First-principles data

Compound & Symmetry & measured & Theory & Remark & Result \\
\hline
triclinic BaAg2GaF8 & P-1, No. 2 & - & DFT (r2SCAN) & - & TCW 256 K \\
triclinic C18H17NO3S & P-1, No. 2 & - & r2SCAN+rVV10 & - & ΔE_hull 216 meV atom⁻¹; cohesive energy Ec 5.01 eV per atom; density 1.49 g/cc \\
RbClO3 & R3m & volume 17.51 Å³/atom (diffraction) & r2SCAN0 & - & volume 17 Å³ per atom \\
HfSiO4/NiPb interface & - & - & DFT (r2SCAN) & a learned potential made the glass & metal work function after separation from the dielectric 3.915 eV; unrelaxed work of adhesion 0.148 J m⁻² \\
triclinic C12H36Br8N6O2Pd3 & P-1, No. 2 & - & r2SCAN+rVV10 & - & m*h (5° off [11−1]) 3.2 m_0; m*h (21° off [1−11]) 9.0 m_0 \\
orthorhombic CuHgSBr & Pbam, No. 55 & - & hybrid DFT (HSE06) & - & computed E_gap 1.6 eV \\
cubic LaCuZnIn & F-43m, No. 216 & - & DFT (r2SCAN) & - & free-carrier plasma frequency 5.63 eV; square root of the mean-square Fermi velocity 8.35 ×10⁵ m/s; product of resistivity and mean free path 13.0 ×10⁻¹⁶ Ω m² \\
Ti3PtGa2 & P4/mmm & - & DFT (r2SCAN) & - & ε′(633 nm) 3.0; ε″(633 nm) 22 \\